Al3AgMg2 (space group P63/mmc) by DFT-r2SCAN => spectral extent of optical hyperbolicity 0.00 eV, average imaginary part of the interband relative permittivity (800–2500 nm) 77
TlKO2 (space group P63/mmc), on the lattice of KInO2 by DFT-r2SCAN => lowest optical-branch frequency at the BZ center (negative for an imaginary mode) 46.91 1/cm, average ε_∞ 4.339, direction-averaged n(0) 2.083
V8InCa7O16 (space group C2) by DFT-HSE06 => total magnetic moment per atom 0.00 Bohr magnetons per atom
amorphous Si75Sc25 oxynitride with 40% N by a learned potential => volumetric mass density 2.934 g/cm3, number of atoms per unit volume 80.766 atoms/nm³, mean coordination number (CN) of cations 4.402
GaTlNaI3 (space group P21/m) by r2SCAN+rVV10 => volume per atom 36.3 Å^3/atom
Hf4FeP (space group P4/mcc) by DFT-r2SCAN => magnetic polarization J 0.092 T, spin polarisation at the Fermi level -8 %
Zn2Ir3Sr (space group P6/mmm) by DFT-r2SCAN => total magnetic moment per atom 0.14 Bohr magnetons per atom
Mo3AsP2 (space group R32), R32 order with 58% unlike pairs by DFT-PBEsol => near-Fermi-level density of states (DOS, window half-width ≈ 0.4 eV) 0.423 states/eV per atom, relative energy taking the R32 atomic ordering with 67% unlike-species pairs as zero -13.54 meV/atom
Ga3Mg2Sc (space group P4/mmm) by DFT-r2SCAN => average Bader volume of Sc 12.5 Å^3, average Bader volume of Mg 6.4 Å^3, average Bader volume of Ga 28.5 Å^3
Hf3GeO8 (space group I-42m) by DFT-r2SCAN => degree of elongation of the equilibrium particle shape 1, ECS flatness 1.14, Wulff-shape surface energy Σγ_hkl A_hkl/ΣA_hkl 1.56 J/m², ΔE_f (5 nm particle) -3.169 eV/atom, Wulff crystal sphericity 0.95
ULi5S5 (space group C2/m) by DFT-r2SCAN => volume per atom 20.0 Å^3/atom
ZnZrGe2 (space group P4/nmm) by DFT-r2SCAN => 11 component of the elastic stiffness tensor in Voigt notation 216 GPa, 12 component of the elastic stiffness tensor in Voigt notation 68.5 GPa, 13 component of the elastic stiffness tensor in Voigt notation 74.4 GPa, 33 component of the elastic stiffness tensor in Voigt notation 151 GPa, 44 component of the elastic stiffness tensor in Voigt notation 75.4 GPa, 66 component of the elastic stiffness tensor in Voigt notation 94.0 GPa
C6H22Cl7N4Rh (space group C2/c) by r2SCAN+rVV10 shifted to the HSE06 gap => refractive index in the long-wavelength limit 1.74, high-frequency dielectric constant ε_∞ 3.04, refractive index at a wavelength of 589 nm 1.78, optical birefringence (λ → ∞) 0.015, birefringence at 589 nm 0.017, V_d 30
ZrTaSe4 (space group C2/m) by r2SCAN+rVV10 => calculated electronic band gap of a single layer 0.00 eV
C8H20BNaO4 (space group P21212) by r2SCAN+rVV10 => shear modulus G 3.7 GPa, E-modulus 9.8 GPa, Poisson's ratio ν 0.34, ρ_calc 1.14 g/cm3, hydrostatic bulk modulus 9.2 GPa, universal anisotropic index 3.8
Cu4PdSr (space group F-43m) by DFT-r2SCAN => n(Pd 4d) per atom summed over filled states 9.6, occupied Pd 4d band center relative to the Fermi level -2.36 eV, n(Cu 3d) per atom summed over filled states 9.8, occupied Cu 3d band center relative to the Fermi level -2.95 eV
WNbTiN3 (space group P-6) by r2SCAN+SOC => calculated E_g 0.00 eV
Y2Se2S (space group Immm), at 300 K by r2SCAN+rVV10 => phonon frequency at 50% of cumulative κ_lat (grain size 100 nm) 74 1/cm, phonon frequency at 90% of cumulative κ_lat (grain size 100 nm) 153 1/cm
LiHfPtAl (space group F-43m), Cd substituting for Al, 1 in 8 by DFT-PBEsol (remark: doubtful: the moment doesn't fit the electron count, so bands are partly filled on this k-mesh) => net magnetic moment of the simulation cell (spin only) 0.812 Bohr magnetons, largest single-site spin moment (m_max) 0.055 Bohr magnetons
PdMgTeO6 (space group P-31c) by DFT-r2SCAN => 11 component of the elastic stiffness tensor in Voigt notation 308 GPa, 12 component of the elastic stiffness tensor in Voigt notation 114 GPa, 13 component of the elastic stiffness tensor in Voigt notation 71.1 GPa, 33 component of the elastic stiffness tensor in Voigt notation 152 GPa, 44 component of the elastic stiffness tensor in Voigt notation 59.3 GPa, 15 component of the elastic stiffness tensor in Voigt notation -13.2 GPa
SnGaPd2Ba (space group P4/nmm) by DFT-r2SCAN => density of states at the Fermi energy 0.40 per eV per atom
TaRu3Zn2 (space group P4/mmm) by DFT-PBEsol => volume per atom 14.0 Å^3/atom
(0 1 0) ordered Cd0.25Zn0.75Te surface (space group Cm), 4.4 Å film by DFT-HSE06 => calculated E_g 3.08 eV
potassium silver trifluoride (KAgF3) (space group Pnma) by DFT-r2SCAN => 11 component of the elastic stiffness tensor in Voigt notation 55.8 GPa, 12 component of the elastic stiffness tensor in Voigt notation 35.9 GPa, 13 component of the elastic stiffness tensor in Voigt notation 41.1 GPa, 22 component of the elastic stiffness tensor in Voigt notation 96.5 GPa, 23 component of the elastic stiffness tensor in Voigt notation 41.9 GPa, 33 component of the elastic stiffness tensor in Voigt notation 57.9 GPa
amorphous Ge0.36Se0.64 by r2SCAN with HSE06's shift (remark: a learned potential made the glass; this method failed a lab check: Tauc gap, between like materials) => calculated optical band gap E_g from the Tauc plot 1.45 eV
Ga3Cu (space group Cmmm) by AM05 (remark: doubtful: it includes the strain energy of another functional's geometry) => formation energy 0.03 eV/atom
Ga4BiTi7N4 (space group P-3m1), far pair by DFT-r2SCAN => minimum Bi–Bi separation 5.395 Å
PaCs2I5F (space group I4mm) by r2SCAN+rVV10 shifted to the HSE06 gap => direct optical absorption onset E_onset at 1 μm⁻¹ 4.09 eV, calculated optical absorption onset relative to E_g 0.87 eV, direct optical absorption onset E_onset at 10 μm⁻¹ 5.33 eV, direct contribution to the absorption coefficient at 589 nm 0.00 per μm, maximum theoretical PV efficiency for a 0.5-micrometer-thick absorber (direct absorption only) 0.2 %
Al3Ti3Hf (space group P63/m) by DFT-r2SCAN (remark: metallic, and in good metals electrons carry most of the heat) => B/G 1.73, longitudinal wave velocity 6.13 km s⁻¹, transverse elastic wave velocity v_t 3.50 km s⁻¹, average acoustic velocity 3.89 km s⁻¹, θ_D 451 K, theoretical minimum κ_L 1.1 W m⁻¹ K⁻¹
Cs2Zn(SO4)2·6H2O (space group P21/c) by DFT-r2SCAN => calculated E_g 5.56 eV
(1 1 0) ZnCu2SiSeS3 surface (space group Cm), outermost layer half a layer of Zn, subsurface Se, from the bulk band edges by DFT-r2SCAN => E_vac − E_CBM 3.48 eV
D024 Pd3Zr by r2SCAN+D3 => volume per atom 15.7 Å^3/atom; vs measured: volume = 15.74 Å³/atom (diffraction)